Simulation summary

tetragonal GaAg2BO4 (space group I-4)
functional: AMSET without the carriers' screening of phonons (r2SCAN's bands fitted to HSE06's, with spin-orbit coupling)
hole mobility at 600 K (AMSET): 0.0 cm² V⁻¹ s⁻¹
peak thermoelectric power factor (PF) for holes calculated with AMSET at 600 K: 2.6 μW/(cm K²)
AMSET-predicted Seebeck coefficient α at n_h = 10¹⁹ cm⁻³ and T = 600 K: 627 μV/K
p-type zT_max at 600 K for an assumed κ_lat: 0.15
AMSET hole mobility along the second-best axis at 600 K: 0.0 cm² V⁻¹ s⁻¹
hole POP scattering rate at 600 K (undoped crystal): 862.9 per ps

ScAu8 (space group I4/mmm)
functional: DFT-r2SCAN
elastic shear modulus: 17.4 GPa
elastic modulus: 50.3 GPa
Poisson's ratio σ: 0.44
density ρ: 16.8 g/cc
modulus of hydrostatic compression: 142 GPa
universal anisotropic index: 0.99

rhombohedral Zn2MgSr4 (space group R-3m)
functional: DFT-r2SCAN
energy above hull (E_hull): 83 meV atom⁻¹
energy of cohesion: 1.75 eV atom⁻¹
density ρ: 3.37 g/cc

orthorhombic ZnPtNb (space group Immm)
functional: DFT-r2SCAN
optical reflectivity R at 450 nm: 57 %
optical reflectivity R at 550 nm: 60 %
optical reflectivity R at 633 nm: 63 %
optical reflectivity R at 650 nm: 64 %

hexagonal lithium peroxide(11-20) surface (space group P-6m2), 7.8 Å thick
functional: HSE12
theoretical energy gap: 4.26 eV
experimental value: bulk LiO (P63/mmc): optical gap = 3.0 eV (powder, 295 K, UV/Vis diffuse reflectance)

cubic InRh2Sc(210) surface (space group Fm-3m)
functional: DFT-r2SCAN
electron work function: 3.83 eV

tetragonal Pt3Ni5 (space group P4/mmm)
functional: DFT-r2SCAN
optical absorption per unit volume of a small spherical particle in water between 400 and 700 nm: 14 μm²/μm³
optical absorption per unit volume of a small spherical particle in water between 700 and 1350 nm: 2.9 μm²/μm³

Ca4P2O (001) (I4/mmm) with a NiF2 (110) (P4_2/mnm) overlayer
functional: r2SCAN+rVV10
ideal work of separation (W_sep): 0.862 J/m2
minimum interfacial distance: 2.26 Å
interfacial dipole energy: 1.99 eV

trigonal Zn2Cd2SSe3 (space group P3m1)
functional: r2SCAN+D3(BJ)
minimum optical phonon frequency ω_min at the Γ point (imaginary modes negative): 27.47 cm-1
average ε_∞: 6.125
orientationally averaged refractive index in the long-wavelength limit: 2.475

tetragonal Ga4Cu2Fe (space group I4/mmm), -3% (100) biaxial strain, out-of-plane dimension fixed
functional: MACE-MPA-0 (machine-learned potential)
total energy per atom referenced to zero strain: 23.29 meV atom⁻¹
average in-plane normal stress (+ tensile, − compressive): -9.447 GPa

orthorhombic Cu2Bi5Rb3S10 (space group Pnnm)
functional: DFT-HSE06
theoretical energy gap: 1.53 eV

tetragonal AlTl8 (space group I4/mmm)
functional: DFT-PBEsol
DOS near E_F (about ±0.2 eV): 0.455 states/eV per atom
Hill-averaged shear modulus G_H: 6.76 GPa
E_Hill: 19.14 GPa
stiffness matrix element C11: 40.84 GPa
stiffness matrix element C12: 37.68 GPa
stiffness matrix element C13: 34.58 GPa

tetragonal GaInAu (space group P4/nmm)
functional: DFT-r2SCAN
remark: metallic, and in good metals electrons carry most of the heat
bulk-to-shear modulus ratio: 3.42
speed of longitudinal sound waves: 3.28 km/s
shear wave velocity: 1.51 km/s
v_m: 1.70 km/s
Debye temperature: 182 K
theoretical minimum κ_L: 0.46 W m⁻¹ K⁻¹

trigonal indium(I) selenide (space group P-3m1), Cd-on-In substitution, 1 out of 18
functional: OFR2
remark: doubtful
DOS near E_F (about ±0.4 eV): 0.277 states/eV per atom

Ag2HgSiSe2S2 (space group Fmm2), electrons
functional: r2SCAN + spin-orbit coupling
remark: The undoped crystal's own electrons and holes change the coefficient by 10 μV/K or more up to 10¹⁸ per cm³ at 600 K and up to 10¹⁹ at 900 K, and the second set's often at heavier doping and lower temperature too. Those values hang on the gap, and on giving electrons and holes the same relaxation time. r2SCAN usually makes a gap too narrow. HSE06 gives these bands a gap of 1.08 eV
maximum PF/τ at 300 K with a Seebeck coefficient of at least 100 μV/K in magnitude: 1.5 ×10¹⁰ W/(m K² s)
maximum PF/τ at 600 K with a Seebeck coefficient of at least 100 μV/K in magnitude: 4.2 ×10¹⁰ W/(m K² s)

orthorhombic ZnCs2Ge2O6 (space group C222_1)
functional: DFT-r2SCAN
electron DOS mass m_de: 0.39 m_0
N_C (300 K): 6.1e+18 cm^-3
CB1–CB2 separation: 1.27 eV
hole effective mass: 9.3 m_0
m_h* (DOS): 10 m_0
effective valence band density of states (300 K): 7.9e+20 cm^-3

rhombohedral PrTlTe2 (space group R-3m), absolute temperature 300 K
functional: r2SCAN+rVV10
intragranular κ_lat along the a axis (grain size 100 nm): 1.0 W m⁻¹ K⁻¹
lattice thermal conductivity κ_L of an individual 100 nm crystallite along the b axis: 1.0 W m⁻¹ K⁻¹
lattice contribution to the thermal conductivity along c within one grain of size 100 nm: 0.74 W m⁻¹ K⁻¹

amorphous C50Si50 at 2.591 g/cm³
functional: r2SCAN with HSE06's shift
remark: a learned potential made the glass; this method failed a lab check: refractive index
refractive index at a wavelength of 633 nm: 2.956

rhombohedral barium hexafluoroplumbate (space group R-3)
functional: DFT-HSE06
electronic dielectric constant: 2.48
refractive index: 1.58
double refraction: 0.054
sub-gap reflectivity R: 0.050
optical polarizability: 9.51 Å³ per formula unit

monoclinic VHg3Se2F6 (space group C2/m)
functional: r2SCAN+U+rVV10
remark: has imaginary modes; without LO-TO splitting
highest Γ-point phonon frequency: 596 cm-1

tetragonal Al2GaNi3 (space group P4/mmm)
functional: DFT-r2SCAN
optical absorption per unit volume of a small spherical particle in water between 400 and 700 nm: 20 μm²/μm³
optical absorption per unit volume of a small spherical particle in water between 700 and 1350 nm: 10 μm²/μm³

a-Si31.8Al9O23.7N35.5
functional: r2SCAN+rVV10
remark: a learned potential made the glass
isochoric specific heat capacity from harmonic phonons at 500 K: 0.969 J/g·K
isochoric specific heat capacity from harmonic phonons at 600 K: 1.04 J/g·K

Mn2Pd4GaSn (space group R-3m)
functional: DFT-r2SCAN
interband part of Im ε(ω) at a photon energy of 3 eV: 8.7
interband part of Im ε(ω) at a photon energy of 5 eV: 9.1

orthorhombic Y5O4F7 (space group Aea2)
functional: DFT-r2SCAN
c-axis electron effective mass: 1.8 m_0
electron effective mass along a: 2.1 m_0
effective electron mass in the b direction: 4.0 m_0

orthorhombic Ru4Hf3P4 (space group Immm)
functional: DFT-r2SCAN
colour parameter L*: 75
CIELAB a*: 1
CIELAB b*: 2
C* (CIELAB color): 3

triclinic C16H20Cu2MgN2O22 (space group P-1)
functional: r2SCAN+rVV10
hydrostatic pressure coefficient of the energy gap: -7.9 meV/GPa
theoretical band gap volume deformation potential: 0.19 eV
theoretical volume deformation potential of the minimum direct band gap: 0.10 eV
modulus of hydrostatic compression: 23.9 GPa

příbramite (copper antimony diselenide), absolute temperature 300 K
functional: r2SCAN+rVV10
intragranular κ_lat along the a axis (grain size 100 nm): 1.1 W m⁻¹ K⁻¹
lattice thermal conductivity κ_L of an individual 100 nm crystallite along the b axis: 1.7 W m⁻¹ K⁻¹
lattice contribution to the thermal conductivity along c within one grain of size 100 nm: 0.67 W m⁻¹ K⁻¹

Y4CP (space group C2/c)
functional: r2SCAN+rVV10
volume scaling exponent of the magnetic moment: -0.46
modulus of hydrostatic compression: 59.5 GPa

Hf3MoZn2 (space group P-3m1)
functional: DFT-r2SCAN
minimum over directions of the r2SCAN phonon-limited resistivity ρ at 300 K: 50.17 uOhm cm
ρ_max/ρ_min over crystal directions in r2SCAN: 1.02
r2SCAN electron-phonon resistivity at 77 K in the Ziman approximation: 9.03 uOhm cm
phonon-limited (1/ρ)(dρ/dT) at T = 300 K: 0.353 % per K
Drude relaxation time at 300 K (r2SCAN): 9.0 fs
plasma energy ħω_p (r2SCAN): 3.27 eV

rhombohedral SrBaO2 (space group R-3m)
functional: DFT-r2SCAN
maximum polar LO phonon wavenumber: 439 cm-1

orthorhombic MoSrRbF6 (space group Imma)
functional: r2SCAN+U
modulus of the strontium nuclear quadrupole coupling e²Qq/h: 60.3 MHz
highest ν_NQR(Sr): 9.37 MHz
molybdenum electric field gradient (V_zz): 12.2 ×10²¹ V/m²
EFG asymmetry (Mo): 0.04
modulus of the molybdenum nuclear quadrupole coupling e²Qq/h: 6.47 MHz
highest ν_NQR(Mo): 1.94 MHz

Mg3Zn3As4 (space group Cm)
functional: DFT-HSE06
theoretical energy gap: 1.01 eV